Computed values

1. hexagonal InN, +1.5% (0001) biaxial strain: DFT (PBEsol) a 3.584 Å, c-axis lattice parameter 5.634 Å, density 6.827 g/cc, ⟨d_NN⟩ 2.168 Å, shortest center-to-vertex distance in the In coordination polyhedron 2.168 Å, longest In bond length in the first coordination shell 2.169 Å; vs observed: unstrained InN (P63mc): a = 3.54, c = 5.7 Å; unstrained InN (wurtzite, P63mc): density = 6.78 g/cm³
2. Pb3Sn2Se2Te3 in I4mm, tetragonal, under 2 GPa: DFT (PBE) a 4.443 Å, c-axis lattice parameter 31.45 Å, density 7.488 g/cc, ⟨d_NN⟩ 3.056 Å, shortest center-to-vertex distance in the Pb coordination polyhedron 2.970 Å, longest Pb bond length in the first coordination shell 3.369 Å
3. wurtzite GaN in P63mc, hexagonal, uniaxial strain ε = -3% along [0001]: DFT (PBEsol) a 3.202 Å, c-axis lattice parameter 5.028 Å, density 6.229 g/cc, ⟨d_NN⟩ 1.928 Å, shortest center-to-vertex distance in the Ga coordination polyhedron 1.928 Å, longest Ga bond length in the first coordination shell 1.939 Å; vs observed: unstrained GaN (P63mc): a = 3.18, c = 5.17 Å; unstrained GaN (hexagonal, P63mc): density = 6.1 g/cm³ (293 K)
4. wurtzite AlN in P63mc, -0.75% uniaxial strain along [11-20]: DFT (PBEsol) a 3.114 Å, c-axis lattice parameter 4.996 Å, density 3.260 g/cc, ⟨d_NN⟩ 1.889 Å, shortest center-to-vertex distance in the N coordination polyhedron 1.889 Å, longest N bond length in the first coordination shell 1.904 Å; vs observed: unstrained AlN (P63mc): density = 3.23 g/cm³ (298 K); unstrained AlN (wurtzite, P63mc): a = 3.111, c = 4.978 Å (bulk macrocrystals)
5. rock-salt PbSe, -1% (111) biaxial strain: DFT (PBEsol) a 6.077 Å, density 8.473 g/cc, ⟨d_NN⟩ 3.038 Å, shortest center-to-vertex distance in the Pb coordination polyhedron 3.038 Å, longest Pb bond length in the first coordination shell 3.038 Å, strain along the (111) plane normal 1.128 %; vs observed: unstrained PbSe (Fm-3m): density = 8.15 g/cm³ (300 K); unstrained PbSe (cubic, Fm-3m): a = 6.122 Å
6. ScGaAl2N4 in P4mm, +1% uniaxial strain along [001]: DFT (PBEsol) a 2.992 Å, c-axis lattice parameter 8.440 Å, density 4.938 g/cc, ⟨d_NN⟩ 2.026 Å, shortest center-to-vertex distance in the Sc coordination polyhedron 2.117 Å, longest Sc bond length in the first coordination shell 2.253 Å
7. InBN2 in P-4m2, tetragonal, +1% (001) biaxial strain: DFT (PBEsol) a 2.945 Å, c-axis lattice parameter 4.611 Å, density 6.378 g/cc, ⟨d_NN⟩ 1.783 Å, shortest center-to-vertex distance in the B coordination polyhedron 1.674 Å, longest B bond length in the first coordination shell 1.674 Å
8. HfSiC2 in P-4m2, tetragonal, -1% (001) biaxial strain: r2SCAN meta-GGA a 3.267 Å, c-axis lattice parameter 4.834 Å, density 7.422 g/cc, ⟨d_NN⟩ 1.987 Å, shortest center-to-vertex distance in the Si coordination polyhedron 1.939 Å, longest Si bond length in the first coordination shell 1.939 Å
9. theta-TaN in P-6m2: r2SCAN meta-GGA a 2.936 Å, c-axis lattice parameter 2.885 Å, density 15.03 g/cc, ⟨d_NN⟩ 2.226 Å, shortest center-to-vertex distance in the Ta coordination polyhedron 2.226 Å, longest Ta bond length in the first coordination shell 2.226 Å; vs observed: a = 2.94, c = 2.89 Å (single crystal, single-crystal XRD); TaN (phase not stated): density = 13.7 g/cm³
10. ε-FeSi in P213, at 4 GPa: DFT (PBEsol) a 4.383 Å, density 6.623 g/cc, ⟨d_NN⟩ 2.251 Å, shortest center-to-vertex distance in the Fe coordination polyhedron 2.251 Å, longest Fe bond length in the first coordination shell 2.689 Å, relative volume change -1.586 %; vs observed: FeSi (P213) at ambient pressure: a = 4.483 Å, density = 6.1 g/cm³ (300 K)
11. oldhamite (CaS): DFT (PBEsol) a 5.639 Å, density 2.672 g/cc, ⟨d_NN⟩ 2.819 Å, Ca–neighbour distance averaged over the 6 closest atoms 2.819 Å; vs observed: a = 5.7 Å (rock salt), density = 2.58 g/cm³ (oldhamite, specific gravity)
12. GaBNP in P3m1, -1.5% biaxial strain in the (0001) plane: DFT (PBEsol) a 3.132 Å, c-axis lattice parameter 5.371 Å, density 4.568 g/cc, ⟨d_NN⟩ 1.761 Å, shortest center-to-vertex distance in the P coordination polyhedron 1.954 Å, longest P bond length in the first coordination shell 1.954 Å
13. tetragonal CsO2: r2SCAN meta-GGA a 4.369 Å, c-axis lattice parameter 7.241 Å, density 3.962 g/cc, ⟨d_NN⟩ 1.871 Å; vs observed: a = 6.293 Å (tetragonal), density = 3.77 g/cm³ (tetragonal, 298 K)
14. ScInN2 in P-4m2, +1.2% uniaxial strain along [001]: DFT (PBEsol) a 3.477 Å, c-axis lattice parameter 4.893 Å, density 5.271 g/cc, ⟨d_NN⟩ 2.108 Å, shortest center-to-vertex distance in the N coordination polyhedron 2.090 Å, longest N bond length in the first coordination shell 2.163 Å
15. AgAl in P-6m2, hexagonal: DFT (PBEsol) a 2.937 Å, c-axis lattice parameter 4.337 Å, density 6.913 g/cc, ⟨d_NN⟩ 2.753 Å
16. Zn2GeSiN4 in P21, monoclinic: r2SCAN meta-GGA a 5.346 Å, lattice parameter b 5.101 Å, c-axis lattice parameter 6.350 Å, density 5.515 g/cc, ⟨d_NN⟩ 1.840 Å, lattice angle β of the conventional cell 90.26 degrees